Computed values

[anisotropic Eliashberg theory in PBEsol] W2Si (space group No. 140): anisotropic Eliashberg Tc = 2.2 K
[DFT (PBEsol)] ordered Ge0.75Si0.25 (space group No. 156), -4.5% isotropic strain within the (0001) plane: Voigt–Reuss–Hill shear modulus = 49.85 GPa, Hill-averaged Young's modulus = 128.5 GPa, elastic tensor component C11 = 182.7 GPa, elastic tensor component C12 = 74.54 GPa, elastic tensor component C13 = 50.13 GPa, elastic tensor component C33 = 198.2 GPa
[DFT (r2SCAN)] rocksalt HfC (space group No. 225): DOS within ~0.2 eV of EF = 0.121 states/eV per atom, unscreened plasma energy averaged over polarisation directions = 3.675 eV, bulk resistivity × MFP, directional mean = 27.95 10⁻¹⁶ Ω m²
[DFT (r2SCAN)] YTiSi (space group No. 129): maximum on-site magnetic moment = 0.70 Bohr magnetons, absolute DOS spin polarization at EF = 31 %
[DFT (PBEsol)] CsCl-type CsBr, at 2 GPa: hole effective mass (harmonic mean over directions) = 0.875 m_0, Voigt–Reuss–Hill shear modulus = 14.11 GPa, Hill-averaged Young's modulus = 35.83 GPa, elastic tensor component C11 = 42.13 GPa, elastic tensor component C12 = 17.80 GPa [observed: CsBr (CsCl structure, Pm-3m) at ambient pressure: C11 31 GPa (single crystal, 298 K, adiabatic, ultrasonic); CsBr (Pm-3m) at ambient pressure: C12 8.41 GPa (single crystal, 300 K, adiabatic, ultrasonic); CsBr (cubic, Pm-3m) at ambient pressure: shear modulus 8.8 GPa (293 K, polycrystal average from single-crystal data), Young's modulus 23 GPa (polycrystal, 293 K)]
[DFT (r2SCAN)] coesite (SiO2): mean atomic volume = 11 A^3/atom [observed: volume 11.45 Å³/atom (diffraction)]
[DFT (PBE)] Na2HfO3 (space group No. 193): formation energy per atom = -2.4 eV atom⁻¹
[PET-OMAD-S (machine-learned potential)] CuRu3Al2 (space group No. 164): wavenumber of the lowest-lying optical phonon at the Brillouin zone centre (negative if imaginary) = 124.8 cm⁻¹